Simulation summary

compound; space group; case; functional; remark; result; lab value
BaSn2; I41/amd; -; DFT-r2SCAN; -; "plasma frequency 2.92 eV; rms Fermi velocity 5.12 ×10⁵ m/s; resistivity times mean free path 31.1 ×10⁻¹⁶ Ω m²; lowest plasma frequency 2.35 eV; highest plasma frequency 3.16 eV; resistivity times mean free path along best axis 27.1 ×10⁻¹⁶ Ω m²"; -
cubic potassium hexachlorostannate; -; -; DFT-PBEsol; -; "density 2.788 g/cm³; mean distance to the nearest neighbour 2.675 Å; lattice constant a 9.919 Å; mean distance from the K site to its 12 nearest neighbours 3.507 Å"; density 2.687 g/cm³ (specific gravity), a = 9.99 Å (K2PtCl6 type (J1_1))
LiSrN; P42/mmc; conduction-band electrons; r2SCAN + SOC; The undoped crystal's own electrons and holes change the coefficient by 10 μV/K or more up to 10¹⁸ per cm³ at 900 K, and the second set's often at heavier doping and lower temperature too. Those values hang on the gap, and on giving electrons and holes the same relaxation time. r2SCAN usually makes a gap too narrow. HSE06 gives these bands a gap of 1.14 eV; "highest power factor over relaxation time (300 K) 2.2 ×10¹⁰ W/(m K² s); highest power factor over relaxation time (600 K) 6.0 ×10¹⁰ W/(m K² s); highest power factor over relaxation time (900 K) 11 ×10¹⁰ W/(m K² s)"; -
Sr2CaAu4Ga3; P-4m2; -; DFT-r2SCAN; -; formation energy -0.66 eV/atom; -
MnRh; Pm-3m; +1.6% biaxial strain in the (110) plane; HSEsol; -; volume 14.2 Å³/atom; unstrained MnRh (Pm-3m): volume 14.10 Å³/atom (diffraction)
CaPtAl5; P4/mmm; -; DFT-r2SCAN; -; states at the Fermi level 0.24 per eV per atom; -
high-temperature yttrium borohydride; -; substitutional Mg impurity at the Y site (Mg_Y), μ_i fixed by the host's decomposition phases; r2SCAN with HSE06 band edges; -; formation energy with Fermi level in mid gap 2.86 eV; -
chalcopyrite ZnSnAs2; I-42d; -; r2SCAN+rVV10; -; "mean linear thermal expansion (100 K) 3.2 ppm/K; mean linear thermal expansion (200 K) 5.8 ppm/K; mean linear thermal expansion (300 K) 6.5 ppm/K; mean linear thermal expansion (400 K) 6.8 ppm/K; mean linear thermal expansion (500 K) 6.9 ppm/K; mean linear thermal expansion (700 K) 7.0 ppm/K"; -